Simulation summary

When SrLa2Ga3 in P4/mmm is calculated with PBEsol, the cell length a is 3.756 angstrom, the unit cell dimension c is 11.23 angstrom, the density ρ is 6.021 g/cm^3 and the mean nearest-neighbor separation is 3.215 angstrom. We ran PET-OMat-S (machine-learned potential) on TiNiGe in P-62m and found that its volume is 14 A^3/atom. When CaF2 in Fm-3m is calculated with AM05, the volume is 13 A^3/atom. When it is measured, the volume is 13.50 Å³/atom (100 K, diffraction). We ran r2SCAN + SOC on holes in AlN in Fm-3m and found that its thermopower S with 1e+18 carriers/cm³ at 600 K is 729 μV/K, its thermopower S with 1e+19 carriers/cm³ at 600 K is 531 μV/K, its thermopower S with 1e+20 carriers/cm³ at 600 K is 335 μV/K and its thermopower S with 1e+21 carriers/cm³ at 600 K is 152 μV/K.